Simulation summary

HSE06+SOC predicts that holes in AlGeSe (R-3m) has a Seebeck coefficient at 900 K (doping 1e+18 per cm³) of 548 μV/K, a Seebeck coefficient at 900 K (doping 1e+19 per cm³) of 354 μV/K and a Seebeck coefficient at 900 K (doping 1e+20 per cm³) of 180 μV/K.
r2SCAN+rVV10 with HSE06 band edges predicts that the TiO2(100) [P4_2/mnm]/AlTaO4(010) [Pbcn] interface, fit 4 has a valence offset (film less substrate) of 0.136 eV and a conduction offset (film less substrate) of -1.47 eV.
r2SCAN+U gives ZnMnGeO4 (Pnma) a quadrupole coupling size (Mn) of 18.2 MHz, a highest NQR line (Mn) of 5.28 MHz, a field gradient Vzz (Ge) of -4.75 ×10²¹ V/m², a field gradient's asymmetry (Ge) of 0.89, a quadrupole coupling size (Ge) of 22.5 MHz and a highest NQR line (Ge) of 3.50 MHz.
phonons at Γ and the response to a field (r2SCAN+rVV10) gives ordered CuGa0.5Al0.5Se2 (I-4) a static permittivity, as AMSET was given it of 10.1 and a polar phonon's effective energy of 34 meV.
r2SCAN+D4 predicts that arsenic monosulfide (C2/c) has a volume of 25.4 Å³ per atom. As measured, it has a volume of 25.07 Å³/atom (diffraction).
r2SCAN meta-GGA gives intermetallic Zr4CrZn3 (P4/mmm) a theoretical band gap of 0.00 eV.
HSE06+SOC gives electrons in Li2SrTa2O7 (lithium strontium tantalum oxide) (I4/mmm) a Seebeck coefficient at 900 K (doping 1e+18 per cm³) of -611 μV/K, a Seebeck coefficient at 900 K (doping 1e+19 per cm³) of -413 μV/K, a Seebeck coefficient at 900 K (doping 1e+20 per cm³) of -221 μV/K and a Seebeck coefficient at 900 K (doping 1e+21 per cm³) of -61 μV/K.
vdW-DF3-opt2 gives Li2(NH3)Te (P2_1/c) a density of 2.72 g/cm³ and an energy above competing phases of 6 meV/atom.
r2SCAN+SOC predicts that electrons in double perovskite Ba2MgUO6 (remark: The undoped crystal's own electrons and holes change the coefficient by 10 μV/K or more up to 10¹⁸ per cm³ at 900 K, and the second set's often at heavier doping and lower temperature too. Those values hang on the gap, and on giving electrons and holes the same relaxation time. r2SCAN usually makes a gap too narrow. HSE06 gives these bands a gap of 3.63 eV; The electrons are so heavy that they may hop rather than move in bands, which the calculation assumes) has a Seebeck coefficient at 300 K (doping 1e+18 per cm³) of -819 μV/K, a Seebeck coefficient at 300 K (doping 1e+19 per cm³) of -620 μV/K and a Seebeck coefficient at 300 K (doping 1e+20 per cm³) of -421 μV/K.
SevenNet-0 (machine-learned potential) gives ordered Al0.25In0.25Ga0.5OF (Amm2) a formation energy of -2.28 eV per atom.
r2SCAN meta-GGA predicts that intermetallic PuMg3Rh4 (P4/mmm) has a site moments (Pu) of 4.03 μB and a site moments (Rh) of -0.10 μB.
r2SCAN meta-GGA gives CdRhIO6 (P-31c) a field gradient Vzz (Cd) of -2.52 ×10²¹ V/m², a field gradient's asymmetry (Cd) of 0.00, a field gradient Vzz (Rh) of -1.00 ×10²¹ V/m², a field gradient's asymmetry (Rh) of 0.00, a field gradient Vzz (I) of 6.98 ×10²¹ V/m² and a field gradient's asymmetry (I) of 0.00.
r2SCAN meta-GGA predicts that NiMnSe3 (R-3) has a magnetic moment of 0.60 μB per atom.
r2SCAN, against HSE06's band edges gives vanadium on the Si site in KSi2P3 (C2/c) a defect's donor level, below the conduction-band bottom of 0.88 eV, a defect's acceptor level, above the valence-band top of 1.62 eV and a defect's deepest level, from the nearer band edge of 0.80 eV.
r2SCAN meta-GGA predicts that K3LiRhO4 (potassium lithium rhodium oxide) (C2/c) has an energy above hull of 0.0 meV/atom, a cohesive energy of 3.78 eV/atom and a density of 3.34 g/cm³.
r2SCAN+rVV10 gives CsSnIF2 (Pm) a hole mass (at 15° from c) of 0.73 m_e, a hole mass (along b) of 0.93 m_e and a hole mass (at 15° from the normal to the bc plane) of 4.6 m_e.